{"compound": "ordered InAs₀.₈₇₅P₀.₁₂₅", "space_group": "#216", "system": "p-type carriers", "method": "HSE06 with spin–orbit coupling", "thermoelectric power at 600 K and a carrier density of 1e+18 cm⁻³ [μV K⁻¹]": 517, "thermoelectric power at 600 K and a carrier density of 1e+19 cm⁻³ [μV K⁻¹]": 353, "thermoelectric power at 600 K and a carrier density of 1e+20 cm⁻³ [μV K⁻¹]": 179, "thermoelectric power at 600 K and a carrier density of 1e+21 cm⁻³ [μV K⁻¹]": 72}
{"compound": "PTeCl₉", "space_group": "#46", "method": "r²SCAN+rVV10 shifted to the HSE06 gap", "direct-transition absorption onset at α = 1 × 10⁴ cm⁻¹ [eV]": 3.11, "theoretical onset–gap separation (E_onset − E_gap) [eV]": 0.24, "direct-transition absorption onset at α = 10 × 10⁴ cm⁻¹ [eV]": 3.24, "direct optical absorption coefficient α at λ = 589 nm [per μm]": 0.00, "ideal PCE at 0.5 μm absorber thickness (direct transitions only) [%]": 3.5}
{"compound": "PaAs", "space_group": "#225", "method": "DFT (r2SCAN)", "electronic density of states at the Fermi level N(EF) [per eV per atom]": 0.82}
{"compound": "MgPd5P2", "space_group": "Immm", "method": "DFT (r2SCAN)", "orbital-resolved DOS at EF for Pd 4d (eV⁻¹ per Pd atom)": 0.26, "orbital-resolved DOS at EF for P 3p (eV⁻¹ per P atom)": 0.49}
{"compound": "PbB2O3F2", "space_group": "P31m", "method": "DFT (r2SCAN)", "E above hull [meV atom⁻¹]": 0.0, "cohesive energy per atom [eV per atom]": 5.78, "density [g/cm3]": 6.24, "spin-orbit-corrected formation energy per atom [eV per atom]": -2.551}
{"compound": "WSeTe on PbI2", "method": "r²SCAN+rVV10 with HSE06 band edges", "remark": "this method failed a lab check: barrier for holes", "valence band step from the top layer to the bottom layer [eV]": -2.13}
{"compound": "TaVPdAu", "space_group": "P4mm", "method": "DFT (r2SCAN)", "mean Ta Bader volume [Å³]": 15.8, "mean V Bader volume [Å³]": 11.4, "mean Pd Bader volume [Å³]": 17.1, "mean Au Bader volume [Å³]": 20.0}
{"compound": "Zn₂SiO₄(213̄1) [R3̄] covered by PdAs₂(111) [Pa3̄]", "method": "r²SCAN+rVV10", "shortest film–substrate distance [Å]": 1.85, "interface dipole barrier [eV]": -0.57}
{"compound": "BaWN₃", "space_group": "#5", "method": "DFT (r2SCAN)", "electron effective mass [m0]": 0.75}
{"compound": "Zn₂SnSe₄", "space_group": "#82", "method": "r²SCAN and r²SCAN+rVV10", "remark": "signs depend on the cell's orientation", "ionic contribution to the electro-optic coefficient r41 [pm/V]": 0.42, "ionic contribution to the electro-optic coefficient r63 [pm/V]": 0.31, "ionic contribution to the electro-optic coefficient r51 [pm/V]": 0.58, "ionic contribution to the electro-optic coefficient r13 [pm/V]": 0.14}
{"compound": "TiSe₅", "space_group": "#11", "system": "(100)-oriented surface", "method": "r²SCAN+D4", "valence band maximum below the vacuum level [eV]": 4.87}
{"compound": "BaMg₂O₃", "space_group": "#71", "system": "(100)-plane biaxial strain: +0.8%", "method": "PBE0", "theoretical direct band gap [eV]": 5.599}
{"compound": "cubic diamond (C)", "system": "complex formed by substitutional Si and substitutional P", "method": "DFT (r2SCAN)", "E_bind (positive means attraction) for (P_C–Si_C)⁺ formed from P_C⁺ + Si_C⁰ [eV]": -1.87}
{"compound": "InAl₂P₃", "space_group": "#9", "method": "r²SCAN with the gap of HSE06, with independent particles", "k (film, λ = 193 nm)": 2.91, "193 nm refractive index (RI) of the film": 2.01}
{"compound": "Ca₃Cu₂O₄Cl₂", "space_group": "#139", "method": "r²SCAN shifted to the HSE06 gap", "n(0)": 2.12, "ε_inf": 4.51, "refractive index at a wavelength of 589 nm": 2.26, "optical birefringence (λ → ∞)": 0.389, "Δn(589 nm)": 0.535, "Abbe's number": 9.4}
{"compound": "K₂Zr(BO₃)₂", "space_group": "#166", "system": "mobile electrons", "method": "HSE06 with spin–orbit coupling", "thermoelectric power at 600 K and a carrier density of 1e+18 cm⁻³ [μV K⁻¹]": -596, "thermoelectric power at 600 K and a carrier density of 1e+19 cm⁻³ [μV K⁻¹]": -398, "thermoelectric power at 600 K and a carrier density of 1e+20 cm⁻³ [μV K⁻¹]": -209, "thermoelectric power at 600 K and a carrier density of 1e+21 cm⁻³ [μV K⁻¹]": -69}
{"compound": "AgCrTeO₆", "space_group": "#9", "method": "hybrid DFT (HSE06)", "theoretical minimum direct band gap [eV]": 1.87, "theoretical E_gap with SO coupling [eV]": 1.83}
{"compound": "NaCrSi2O6", "space_group": "C2/c", "method": "BEEF-vdW", "unit cell dimension a [Å]": 9.733, "b lattice parameter [Å]": 8.804, "lattice parameter c [Å]": 5.333, "unit cell parameter beta [deg]": 107.56, "experimental value": "a = 9.579, b = 8.722, c = 5.267 Å (single crystal, 297 K, single-crystal X-ray diffraction, on the paper's own axes)"}
{"compound": "BaSn₂Bi", "space_group": "#63", "method": "r²SCAN+rVV10", "reflection dip wavelength λ_dip [nm]": 690, "reflectivity at the dip [%]": 53}
{"compound": "I-42d CuAlSe2(110) on Pnma NdScO3(100)", "method": "r²SCAN+rVV10", "work of separation [J m⁻²]": 1.46, "shortest film–substrate distance [Å]": 1.76, "interface dipole barrier [eV]": 1.41}
{"compound": "Ba₂LaPaO₆", "space_group": "#14", "system": "300 K", "method": "DFT (r2SCAN)", "wavenumber below which vibrational modes carry 50% of the heat current [1/cm]": 40, "wavenumber below which vibrational modes carry 90% of the heat current [1/cm]": 163}
{"compound": "Cd3In2S6", "space_group": "R3", "method": "r²SCAN+rVV10", "m* of holes parallel to the (001) plane [m0]": 3.2, "c-axis hole effective mass [m0]": 0.60}
{"compound": "Cs₄TlCl₅", "space_group": "#79", "method": "PET-OMat-S (machine-learned potential)", "formation energy [eV per atom]": -1.93}
{"compound": "yavapaiite-type BaGe(PO₄)₂", "space_group": "#12", "system": "Cl atom occupying an O lattice site, 4i site at (0.32, 0, 0.88)", "method": "r²SCAN with HSE06 band edges", "E(+/-) - E_VBM [eV]": 4.28, "E_CBM - E(+/-) [eV]": 2.26}
{"compound": "YMg₂ Laves phase", "method": "DFT (r2SCAN)", "plasma frequency [eV]": 3.3, "square root of the mean-square Fermi velocity [×10⁶ m/s]": 0.35, "density of states at the Fermi level for both spins [per eV per atom]": 0.87, "electron-phonon coupling strength": 0.36, "transport electron-phonon coupling constant": 0.37, "λtr-weighted median phonon energy [meV]": 12}
{"compound": "C₁₃H₁₂N₄O₃S", "space_group": "#11", "method": "r²SCAN+rVV10", "mean Bader charge on carbon atoms [e]": 0.57, "mean Bader charge on hydrogen atoms [e]": 0.09, "mean Bader charge on oxygen atoms [e]": -1.22, "mean Bader charge on nitrogen atoms [e]": -1.28, "mean Bader charge on sulfur atoms [e]": 0.35}
{"compound": "TaRhCu", "space_group": "#44", "method": "DFT (r2SCAN)", "EFG Vzz (Cu) [×10²¹ V/m²]": 0.14, "EFG asymmetry parameter η at the Cu site": 0.15, "Cu NQCC (absolute value) [MHz]": 0.757, "maximum copper nuclear quadrupole resonance (NQR) frequency [MHz]": 0.380}
{"compound": "PbSO₃", "space_group": "#11", "system": "p-type carriers", "method": "HSE06 with spin–orbit coupling", "thermoelectric power at 900 K and a carrier density of 1e+18 cm⁻³ [μV K⁻¹]": 716, "thermoelectric power at 900 K and a carrier density of 1e+19 cm⁻³ [μV K⁻¹]": 518, "thermoelectric power at 900 K and a carrier density of 1e+20 cm⁻³ [μV K⁻¹]": 321, "thermoelectric power at 900 K and a carrier density of 1e+21 cm⁻³ [μV K⁻¹]": 137}
{"compound": "ZnTe", "space_group": "R-3m", "method": "r²SCAN+rVV10", "energy offset between the first and second valence bands [eV]": 0.00}
{"compound": "LaNi4Au", "space_group": "F-43m", "method": "DFT (r2SCAN)", "mean La Bader volume [Å³]": 17.8, "mean Ni Bader volume [Å³]": 12.8, "mean Au Bader volume [Å³]": 20.2}
{"compound": "Fe₇Rh", "space_group": "#229", "method": "DFT (r2SCAN)", "unscreened Drude plasma frequency ħω_p [eV]": 5.27, "energy of the lowest-lying plasmon [eV]": 8.97, "opaque-surface solar absorptance α_sol [%]": 38, "daylight transmittance of a 10 nm film [%]": 21, "mean imaginary part of the interband dielectric function from 800 to 2500 nm": 35}
{"compound": "TiRuNiAl", "space_group": "#216", "method": "HISS", "lowest optical-branch frequency at the BZ center (negative for an imaginary mode) [1/cm]": 209.9}